DFT results

formula & space group & system & expt. & theory & remark & result \\
\hline
Li3SbSe4 & I-42m & - & - & TPSSh & - & calculated VBM–CBM gap 2.27 eV \\
Zr$_3$InS & C2/m & - & - & r2SCAN meta-GGA & - & mean Bader basin volume V$_{Bader}$ of Zr 19.1 Å³; mean Bader basin volume V$_{Bader}$ of In 27.3 Å³; mean Bader basin volume V$_{Bader}$ of S 20.8 Å³ \\
BaSbO(BO$_3$) & Pnma & Sn replacing Sb, in the growth that favours it most & - & r²SCAN with HSE06 band edges & further charges may be stable & defect formation energy at the valence band maximum (q = 0) 1.80 eV; defect formation energy at the valence band maximum (q = -1) 3.40 eV \\
InGa2AsP2 & I-4m2 & - & - & WC & - & CBM effective mass 0.06 m0 \\
LaPd$_3$Ga$_9$ & C2/m & - & - & r2SCAN meta-GGA & - & absorption cross section per unit volume of a small sphere in water from 400 to 700 nm 12 μm²/μm³; absorption cross section per unit volume of a small sphere in water from 700 to 1350 nm 3.3 μm²/μm³ \\
NiMnTi₂O₆ & No. 146 & - & - & r²SCAN+U & - & E above hull 4 meV per atom; mass per unit volume 4.83 g cm⁻³ \\
SrMg2N2 & P-3m1 & +2% biaxial strain in the (0001) plane & - & DFT (PBEsol) & - & softest optical mode frequency at q = 0 (negative if unstable) 135.9 1/cm; average lattice thermal conductivity at 300 K 8.212 W/(m·K); lattice thermal conductivity perpendicular to the c axis at 300 K 8.830 W/(m·K); c-axis lattice thermal conductivity at 300 K 6.976 W/(m·K); isotopically pure lattice thermal conductivity κ$_{pure}$ at 300 K, averaged over x, y and z 8.316 W/(m·K) \\
Ti$_4$NbCo$_5$ & P4/mmm & - & - & r²SCAN+SOC & - & spin part of the magnetisation 0.47 T \\
Y4SnBiSe2 & P2/m & - & - & r²SCAN+rVV10 & - & interband ε$_2$ at 3 eV 9.4; interband ε$_2$ at 5 eV 8.6 \\
CeZn & Pm-3m & - & - & r2SCAN meta-GGA & - & mean Bader basin volume V$_{Bader}$ of Ce 24.4 Å³; mean Bader basin volume V$_{Bader}$ of Zn 25.3 Å³ \\
CuSnSb & F-43m & - & - & r2SCAN meta-GGA & - & N(E$_F$) including spin-orbit coupling 0.18 per eV per atom \\
SrZnSbBr & R-3m & - & - & r²SCAN+rVV10 & - & E above hull 28 meV per atom; cohesive energy 3.23 eV/atom; mass per unit volume 4.89 g cm⁻³; formation enthalpy with spin-orbit coupling -1.250 eV/atom \\
Zr$_4$RhCd & P4/mmm & - & - & r2SCAN meta-GGA & - & d$_{NN}$(Zr–Rh) 2.85 Å; d$_{NN}$(Zr–Cd) 3.10 Å \\
Hf$_2$ScN & P6$_3$/mmc & - & - & DFT (PBEsol) & - & formation enthalpy -0.93 eV/atom \\
ZrTi$_3$N$_4$ & R-3m & - & - & r2SCAN meta-GGA & - & mass per unit volume 5.97 g cm⁻³; formation energy ΔE$_{cp}$ relative to the most competing phases 47 meV per atom; cohesive energy 6.75 eV/atom; density of states at the Fermi level 0.40 per eV per atom \\
Ag$_2$CuSbSe$_4$ & I-42m & - & - & r²SCAN+rVV10 & - & ρλ along the worst axis 161 ×10⁻¹⁶ Ω m² \\
Ba$_2$CuHgO$_4$ & P4/mmm & - & - & a test of r²SCAN's magnetic order (no splitting calculated) & - & average altermagnetic spin splitting (HSE06) 0.000 eV \\
delafossite LaCuO$_2$ & R-3m & interstitial Cu & - & r²SCAN with HSE06 band edges & further charges may be stable & ZPL (h⁺ capture at q = 0) 2.70 eV; lattice reorganization energy λ (h⁺ capture, initial q = 0) 0.77 eV; photoluminescence peak energy for radiative recombination of a valence-band hole with the defect in charge state 0 1.92 eV; PL FWHM (300 K, hole capture, initial charge 0) 0.50 eV \\
TaCl$_3$ & C2/m & - & TaCl3 (Fd-3m): volume = 41.17 Å³/atom (diffraction) & r2SCAN meta-GGA & - & mean atomic volume 24.8 Å³/atom \\
HfCo$_3$Si$_2$ & P6/mmm & - & - & r2SCAN meta-GGA & - & Drude plasma frequency 4.91 eV; square root of the mean-square Fermi velocity 5.27 ×10⁵ m/s; bulk resistivity × electron mean free path 11.2 ×10⁻¹⁶ Ω m²; smallest intraband plasma frequency 2.89 eV; ω$_p$,max 7.45 eV; product of bulk resistivity and mean free path (ρ$_{0λ}$) along the optimal axis 5.16 ×10⁻¹⁶ Ω m² \\
Fe$_5$Pt$_4$ & I4/mmm & - & - & r2SCAN meta-GGA & - & mass per unit volume 14.18 g cm⁻³; formation energy ΔE$_{cp}$ relative to the most competing phases 61 meV per atom; cohesive energy 5.37 eV/atom; density of states at the Fermi level 0.59 per eV per atom \\
anticotunnite Na$_2$S & - & - & - & r²SCAN shifted to the HSE06 gap & - & n(0) 1.90; electronic dielectric constant 3.62; 589 nm refractive index 1.99; Δn (long-wavelength limit) 0.009; birefringence Δn at 589 nm 0.009; Abbe's number 15 \\
Fr3Mn2I8 & R-3m & - & - & r²SCAN+U+rVV10 & - & calculated band gap of the insulating spin channel 3.89 eV \\
AlHf4N3 & P63/mmc & - & - & r2SCAN meta-GGA & - & G 135 GPa; tensile modulus 333 GPa \\